Calculated properties

Within vdW-DF2, B2 RuGa (Pm-3m) is found to have a lattice constant a of 3.115 Å. In the lab, RuGa (Pm-3m) shows a = 3.01 Å (CsCl type). Sb substituting for Sn in In3Sn (I4/mmm) (1 in 8) was studied in DFT (r2SCAN), where its lattice constant a equals 4.742 Å, its cell parameter along the c axis equals 9.500 Å, its mean dopant-site bond length (CN = 12) equals 3.364 Å and its change in cell volume per atom equals 0.304 %. Within DFT (PBEsol), ZnV₂O₄ (I4₁/amd, No. 141) is found to have a lattice constant a of 5.849 Å, a cell parameter along the c axis of 8.392 Å, a theoretical density of 5.350 g/cm3 and an average nearest-neighbor distance of 1.953 Å. In experiments on it, a = 5.953, c = 8.374 Å (1.8 K, neutron powder diffraction). In experiments on ZnV2O4 (spinel, Fd-3m), the density is 5.16 g/cm³ (X-ray density). Cl at the C position (next to 6 Zr) in Zr₅TiC₆ (P1̄, No. 2) (site fraction 1/18) was studied in DFT (r2SCAN), where its lattice constant a equals 3.322 Å, its cell length b equals 6.639 Å, its cell parameter along the c axis equals 7.415 Å, its mean dopant-site bond length (CN = 6) equals 2.533 Å and its change in cell volume per atom equals 2.381 %. In2Ga3PAs4 (Cm) was studied in DFT (r2SCAN), where its lattice constant a equals 13.62 Å, its cell length b equals 4.091 Å and its cell parameter along the c axis equals 10.04 Å. Within hybrid DFT (HSE06), Se at the S position in Hg₃STe₂ (C2, No. 5) (25% Se substitution) is found to have a lattice constant a of 7.869 Å, a cell length b of 4.828 Å, a cell parameter along the c axis of 10.18 Å, a mean dopant-site bond length (CN = 2) of 2.492 Å and a change in cell volume per atom of 0.495 %. Within DFT (r2SCAN), In at the Ga position (2-fold site) in SrNi₂Ga₉ (P6/mmm, No. 191) (site fraction 1/18) is found to have a lattice constant a of 7.927 Å, a cell parameter along the c axis of 3.935 Å and a change in cell volume per atom of 2.698 %. TaWIr₃Co₃ (Amm2, No. 38) (at 5 GPa) was studied in DFT (r2SCAN), where its lattice constant a equals 4.293 Å, its cell length b equals 5.375 Å, its cell parameter along the c axis equals 9.155 Å, its theoretical density equals 17.58 g/cm3, its average nearest-neighbor distance equals 2.586 Å and its shortest bond length from W to its first coordination sphere equals 2.559 Å. MoF5 (C2/m) was studied in r²SCAN0, where its lattice constant a equals 9.622 Å, its cell length b equals 14.225 Å, its cell parameter along the c axis equals 5.227 Å and its beta equals 95.37 degrees. Measurements on it find a = 9.472, b = 14.12, c = 5.086 Å (single crystal, 100 K, single-crystal XRD, on the paper's own axes). Within DFT (r2SCAN), ordered TiMo₀.₅W₀.₅PtAl₅ (Fmm2, No. 42) (at 5 GPa) is found to have a lattice constant a of 7.299 Å, a cell length b of 7.597 Å, a cell parameter along the c axis of 16.89 Å, a theoretical density of 7.345 g/cm3, an average nearest-neighbor distance of 2.637 Å and a ⟨d⟩ from the Ti site to its 12 NNs of 2.755 Å. Within r²SCAN+D3(BJ), HfO₃ (Cmcm, No. 63) (biaxially strained by +1% in the (010) plane) is found to have a lattice constant a of 4.035 Å, a cell length b of 14.28 Å, a cell parameter along the c axis of 3.240 Å, a theoretical density of 8.062 g/cm3, an average nearest-neighbor distance of 1.827 Å and a shortest bond length from O to its first coordination sphere of 1.504 Å. PdNiP (P4/nmm, No. 129) was studied in DFT (r2SCAN), where its lattice constant a equals 3.631 Å, its cell parameter along the c axis equals 5.839 Å, its theoretical density equals 8.459 g/cm3, its average nearest-neighbor distance equals 2.275 Å and its smallest interatomic separation equals 2.258 Å. Within DFT (r2SCAN), YPd₆Al (P4/mmm, No. 123) is found to have a lattice constant a of 4.043 Å and a cell parameter along the c axis of 7.762 Å. Sb at the Pt position in PtTe₅ (Cmmm, No. 65) (site fraction 1/6) was studied in DFT (r2SCAN), where its lattice constant a equals 4.096 Å, its cell length b equals 15.06 Å, its cell parameter along the c axis equals 6.150 Å, its mean dopant-site bond length (CN = 6) equals 3.102 Å and its change in cell volume per atom equals -0.137 %. Within DFT (PBEsol), Fe₃PtNi₄ (Pmmm, No. 47) (+0.5% strain applied along the [100] axis) is found to have a lattice constant a of 2.567 Å, a cell length b of 5.037 Å, a cell parameter along the c axis of 7.085 Å, a theoretical density of 10.83 g/cm3, an average nearest-neighbor distance of 2.486 Å and a shortest bond length from Ni to its first coordination sphere of 2.472 Å. Within optB88-vdW, CaSnSiO₅ (C2/c, No. 15) is found to have a lattice constant a of 6.715 Å, a cell length b of 8.973 Å, a cell parameter along the c axis of 7.185 Å and a beta of 113.34 degrees. In the lab, CaSnSiO5 (C2/c) shows a = 6.668 Å (X-ray diffraction, on the paper's own axes). Na₂AuSb (Cmcm, No. 63) was studied in DFT (r2SCAN), where its lattice constant a equals 9.245 Å, its cell length b equals 7.541 Å and its cell parameter along the c axis equals 5.873 Å. As measured, it has a = 9.279, b = 7.562, c = 5.841 Å (diffraction, on the paper's own axes). ZrFeNi₄ (F4̄3m, No. 216) was studied in DFT (r2SCAN), where its lattice constant a equals 6.700 Å, its theoretical density equals 8.433 g/cm3, its average nearest-neighbor distance equals 2.491 Å and its avg. distance from Ni to its 6 NNs equals 2.369 Å. PtNb₂S₄Se₂ (C2/m, No. 12) (biaxially strained by +1.2% in the (010) plane) was studied in r²SCAN+D3(BJ), where its lattice constant a equals 12.32 Å, its cell length b equals 3.298 Å, its cell parameter along the c axis equals 10.06 Å, its theoretical density equals 5.984 g/cm3, its average nearest-neighbor distance equals 2.429 Å and its shortest bond length from S to its first coordination sphere equals 2.328 Å. Hf₃C₂Sb (P6₃/mmc, No. 194) (biaxially strained by +1.5% in the (0001) plane) was studied in DFT (r2SCAN), where its lattice constant a equals 3.411 Å, its cell parameter along the c axis equals 18.94 Å, its theoretical density equals 11.85 g/cm3, its average nearest-neighbor distance equals 2.407 Å, its shortest bond length from Hf to its first coordination sphere equals 2.263 Å and its longest Hf–neighbour distance in the first coordination sphere equals 2.395 Å. Zn₂HfO₄ (Fd3̄m, No. 227) was studied in DFT (r2SCAN), where its lattice constant a equals 8.659 Å, its theoretical density equals 7.637 g/cm3 and its average nearest-neighbor distance equals 2.006 Å. Within HSE06+D3, PICl₆ (P4̄2₁m, No. 113) is found to have a lattice constant a of 9.659 Å, a cell parameter along the c axis of 5.663 Å, a theoretical density of 2.330 g/cm3, an average nearest-neighbor distance of 2.164 Å, a shortest bond length from I to its first coordination sphere of 2.539 Å and a longest I–neighbour distance in the first coordination sphere of 2.539 Å. Experiment gives PICl6 (P-421m) a = 9.26, c = 5.68 Å (tetragonal, single crystal, X-ray diffraction) and a density of 2.53 g/cm³ (tetragonal, single crystal, X-ray density from lattice constants, X-ray diffraction). Within hybrid DFT (HSE06), 2H-BaNiO₃ is found to have a lattice constant a of 5.645 Å, a cell parameter along the c axis of 4.775 Å, a theoretical density of 6.150 g/cm3, an average nearest-neighbor distance of 2.050 Å, a shortest bond length from Ni to its first coordination sphere of 1.855 Å and a longest Ni–neighbour distance in the first coordination sphere of 1.855 Å. As measured, it has a = 5.629, c = 4.811 Å (hexagonal). Within DFT (r2SCAN), InAl₅As₆ (P1, No. 1) is found to have a lattice constant a of 5.744 Å, a cell length b of 7.033 Å and a cell parameter along the c axis of 8.129 Å. monoclinic CrCl₃ was studied in DFT (r2SCAN), where its lattice constant a equals 6.009 Å, its cell length b equals 10.405 Å, its cell parameter along the c axis equals 6.315 Å and its beta equals 107.79 degrees. As measured, it has a = 5.96, b = 10.319, c = 6.116 Å (monoclinic, powder, 293 K, neutron diffraction, on the paper's own axes). La2MnIr4As3 (P-4m2) was studied in DFT (PBEsol) (remark: not the ground state), where its lattice constant a equals 4.189 Å, its cell parameter along the c axis equals 10.20 Å, its theoretical density equals 12.30 g/cm3 and its average nearest-neighbor distance equals 2.604 Å. MoMn₃Pd₁₂ (P4/mmm, No. 123) was studied in DFT (PBEsol), where its lattice constant a equals 3.864 Å, its cell parameter along the c axis equals 15.46 Å, its theoretical density equals 11.06 g/cm3, its average nearest-neighbor distance equals 2.708 Å, its shortest bond length from Mo to its first coordination sphere equals 2.710 Å and its longest Mo–neighbour distance in the first coordination sphere equals 2.732 Å. Within hybrid DFT (HSE06), Ga₄AlBN₆ (R3, No. 146) (at 2 GPa) is found to have a lattice constant a of 5.297 Å, a cell parameter along the c axis of 14.88 Å, a theoretical density of 5.521 g/cm3, an average nearest-neighbor distance of 1.773 Å, a shortest bond length from Ga to its first coordination sphere of 1.871 Å and a longest Ga–neighbour distance in the first coordination sphere of 1.979 Å. CuCrO2 (R-3m) was studied in DFT (PBE), where its lattice constant a equals 2.970 Å and its cell parameter along the c axis equals 17.324 Å. As measured, it has a = 2.97, c = 17.09 Å (3-layer polytype, powder). Within DFT (r2SCAN), Bi substituting for Al in B2 RuAl (Pm-3m) (1 in 16) is found to have a lattice constant a of 3.006 Å, a mean dopant-site bond length (CN = 8) of 2.649 Å and a change in cell volume per atom of 2.373 %. AlB₂PAs₂ (Imm2, No. 44) (at 5 GPa) was studied in DFT (r2SCAN), where its lattice constant a equals 3.469 Å, its cell length b equals 10.42 Å, its cell parameter along the c axis equals 5.036 Å, its theoretical density equals 4.185 g/cm3, its average nearest-neighbor distance equals 2.051 Å and its shortest bond length from P to its first coordination sphere equals 1.958 Å. Within DFT (r2SCAN), TiNi₃ (Pmmn, No. 59) (at 5 GPa) is found to have a lattice constant a of 4.041 Å, a cell length b of 5.017 Å, a cell parameter along the c axis of 4.429 Å, a theoretical density of 8.283 g/cm3, an average nearest-neighbor distance of 2.475 Å and a shortest bond length from Ti to its first coordination sphere of 2.511 Å.